First-principles data

monoclinic RaPa(PO$_{4}$)$_{2}$ (C2/c)
functional: DFT-r2SCAN
magnetic moment per atom: 0.00 μ_B/atom

hexagonal Ir$_{2}$Si (iridium silicide) (P-62m)
functional: rMS-RPBEl
formation energy from the elements: -0.28 eV/atom

VRh2Pt6 (C2/m)
functional: DFT-r2SCAN
elastic stiffness C11: 383 GPa
elastic stiffness C12: 209 GPa
elastic stiffness C13: 165 GPa
elastic stiffness C22: 359 GPa
elastic stiffness C23: 204 GPa
elastic stiffness C33: 380 GPa

SiSeS (Cmmm), N on Se's site
functional: r²SCAN+rVV10 with HSE06 band edges
remark: further charges may be stable
free-to-bound emission linewidth at room temperature (electron capture in charge state 0): 0.39 eV

orthorhombic KFeTiS$_{3}$ (potassium iron titanium sulfide) (Cmcm)
functional: DFT-r2SCAN
maximum spin moment within an atomic sphere: 3.02 μB

monoclinic La$_{7}$IrPt$_{4}$ intermetallic (Cm)
functional: DFT-r2SCAN
g(E$_{F}$): 0.69 per eV per atom

gamma titanium aluminide, (101) surface
functional: DFT-r2SCAN
work function Φ: 4.35 eV

Ag2SnTe2S (Cmc21), (100) surface, ending in Te over Ag
functional: r²SCAN+rVV10
outward relaxation of surface Te atoms relative to the slab center: 0.05 Å

TiRu4Ge3 (I4/mmm), (100) surface, 6.4 Å film
functional: DFT-PBEsol
work function Φ: 4.78 eV

tetragonal Ti$_{2}$VIn intermetallic (P4/mmm)
functional: PBEsol+DMFT at 600 K with a fixed double counting, paramagnetic
DMFT gap in the paramagnetic phase: 0.0 eV
mass enhancement m*/m from DFT+DMFT: 1.37
Sommerfeld constant per formula unit calculated within DMFT: 14.7 mJ/(mol K²)
maximum instantaneous local moment along a single axis (DMFT): 1.97 μB
largest PM-state long-lived site magnetic moment along one axis calculated with DMFT: 0.61 μB

FrCuCl6 (P-1)
functional: r²SCAN+rVV10
energy above the ground-state hull: 57 meV/atom
theoretical density: 3.48 g cm⁻³
energy of formation including the spin-orbit interaction: -0.931 eV/atom

CaPt2Zn5 (Immm)
functional: DFT-r2SCAN
Bader volume averaged over Ca sites: 14.2 Å3
Bader volume averaged over Pt sites: 25.0 Å3
Bader volume averaged over Zn sites: 15.4 Å3

GaAs/Al0.9375Ga0.0625As0.875Sb0.125 on GaAs(001)
functional: HSE06 + spin-orbit coupling
conduction band lineup (second layer measured from the first layer): 0.0562 eV
computed E$_{g}$(first layer): 1.30 eV
computed E$_{g}$(second layer): 1.59 eV

InGa2As3 (Cc), at 600 K
functional: r²SCAN+rVV10
lattice thermal conductivity κ$_{L}$: 7.6 W/mK
phonon thermal conductivity of the isotopically pure crystal: 7.6 W/mK
lattice thermal conductivity at a grain size of 100 nm: 3.9 W/mK
lattice thermal diffusivity: 4.5 mm²/s
volumetric heat capacity at constant volume: 1.68 MJ/(m³ K)
heat-capacity-weighted anharmonic phonon linewidth as a percentage of frequency: 1.7

TmOI (P4/nmm), I vacancy
functional: r²SCAN+rVV10 with HSE06 band edges
remark: 4f levels left out
(+/0) level relative to the valence band maximum: 3.25 eV
(+/0) level's depth below the conduction band minimum: 1.02 eV
(0/-) level relative to the valence band maximum: 3.90 eV
(0/-) level's depth below the conduction band minimum: 0.37 eV

orthorhombic La$_{2}$In$_{3}$Sn intermetallic (Pmm2)
functional: DFT-r2SCAN
g(E$_{F}$): 0.42 per eV per atom

WC-type molybdenum mononitride
functional: DFT-r2SCAN
wavelength at the reflectance minimum: 450 nm
reflectance at the dip minimum: 31 %

orthorhombic TlH$_{2}$SI (Pmma)
functional: r²SCAN+rVV10
overall nucleus-to-nucleus thickness of the 2D sheet: 6.76 Å
layer-to-layer distance in the crystal: 6.11 Å
closest atomic contact between neighboring layers: 2.75 Å

rhombohedral strontium zinc oxide (R-3m), temp. 600 K
functional: DFT-r2SCAN
κ$_{L}$ ∥ a (within one 100 nm grain): 3.2 W/mK
lattice contribution to the thermal conductivity along b within one grain of size 100 nm: 3.2 W/mK
single-grain lattice thermal conductivity κ$_{l}$ (c axis, 100 nm grain): 5.2 W/mK

tetragonal Hf$_{2}$Ni$_{2}$InBi intermetallic (I-42d), temp. 300 K
functional: DFT-r2SCAN
median MFP of heat-carrying phonons: 75 nm
v$_{median}$ of heat-carrying phonons: 2.3 km s⁻¹
median relaxation time of heat-carrying phonons: 26 ps

hexagonal BaCa$_{2}$In$_{6}$O$_{12}$ (barium calcium indium oxide) (P-6), conduction electrons
functional: HSE06 + spin-orbit coupling
peak relaxation-time-normalized power factor at room temperature: 2.2 ×10¹⁰ W/(m K² s)
peak relaxation-time-normalized power factor at 600 K: 6.0 ×10¹⁰ W/(m K² s)
peak relaxation-time-normalized power factor at 900 K: 11 ×10¹⁰ W/(m K² s)

Nb5V3S20 (Cm)
functional: r²SCAN+rVV10
g(E$_{F}$): 0.082 per eV per atom

orthorhombic LiEuGe$_{2}$ (lithium europium germanide) (Pnma)
functional: DFT-r2SCAN
mean atomic volume: 21.5 A^3/atom
experiment: volume = 22.07 Å³/atom (200 K, diffraction)

tetragonal Cr$_{2}$Ru$_{3}$Sn intermetallic (P4/mmm)
functional: WC
N(E) within ~0.2 eV of E$_{F}$: 1.163 states/eV per atom
spin polarization ratio near the Fermi energy: 11.66 %
maximum site-projected spin moment: 0.937 μB